Simulation summary

Within r2SCAN, Ba3Ge3In8 (space group Immm, no. 71) is found to have an electrons per atom (filled shells, Ba 5p) of 5.9, a band centre from the Fermi level (filled shells, Ba 5p) of -13.89 eV, an electrons per atom (filled shells, In 5s) of 1.2, a band centre from the Fermi level (filled shells, In 5s) of -5.40 eV, an electrons per atom (filled shells, In 5p) of 2.2 and a band centre from the Fermi level (filled shells, In 5p) of -2.88 eV.

Al3B2P3As2 (space group R3m) was studied in PBEsol (remark: without LO-TO splitting), where its top optical phonon equals 734 cm⁻¹.

Within r2SCAN, BaNi2Ir (space group R-3m) is found to have a field gradient Vzz (Ba) of -19.5 ×10²¹ V/m², a field gradient's asymmetry (Ba) of 0.00, a quadrupole coupling size (Ba) of 111 MHz, a highest NQR line (Ba) of 55.6 MHz and a field gradient's asymmetry (Ni) of 0.00.

BaCe2O6Sr3 (space group C2, no. 5) was studied in PBEsol+SOC, where its density of states within about 0.4 eV of the Fermi level equals 1.112 states/eV per atom, its largest spin moment on one atom equals 0.794 μB and its largest orbital moment on one atom, in size equals 0.514 μB.

Within r2SCAN, C15 TaV2 is found to have a density of states within about 0.4 eV of the Fermi level of 1.393 states/eV per atom, a shear modulus (Hill average) of 33.79 GPa, a Young's modulus (Hill average) of 96.15 GPa, an elastic constant C11 of 267.2 GPa, an elastic constant C12 of 177.2 GPa and an elastic constant C44 of 27.85 GPa. Measurements on it find a shear modulus of 47.8 GPa (10 K, resonant ultrasound spectroscopy). Measurements on TaV2 (alloy, Im-3m) find a Young's modulus of 143.8 GPa (295 K, resonant ultrasound spectroscopy).

Within r2SCAN, stannite copper cadmium germanium sulfide (remark: signs depend on the cell's orientation) is found to have an electrons' part of the Pockels coefficient (r41) of 2.87 pm/V and an electrons' part of the Pockels coefficient (r63) of 3.10 pm/V.

TaNbC (space group Pnma) was studied in r2SCAN, where its mean interband ε2 from 800 to 2500 nm equals 38.

Within r2SCAN+rVV10, Ti(0001) (P6_3/mmc) covered by WSi2(110) (I4/mmm) is found to have a work of separation of 4.89 J/m², a shortest distance across of 2.44 Å and a contact potential of -0.385 eV.

Fe2Ni5Ga (space group Fmmm) was studied in r2SCAN, where its energy of formation equals -0.17 eV per atom.

Within r2SCAN, SiYZn (space group I4_1md, no. 109) is found to have an interband ε2 (0.5 eV) of 20, an interband ε2 (0.75 eV) of 10, an interband ε2 (1 eV) of 20, an interband ε2 (1.25 eV) of 18, an interband ε2 (1.5 eV) of 13 and an interband ε2 (2 eV) of 13.

Hf3N4O2Ti (space group Ibca, no. 73) was studied in Meep, on r2SCAN with the gap of HSE06, where its efficiency of a flat lens's zone at 532 nm equals 80 %.

B12SrY (space group Fm-3m, no. 225) was studied in r2SCAN, where its wavelength (dip in reflectance) equals 740 nm and its reflectance (dip in reflectance) equals 6 %.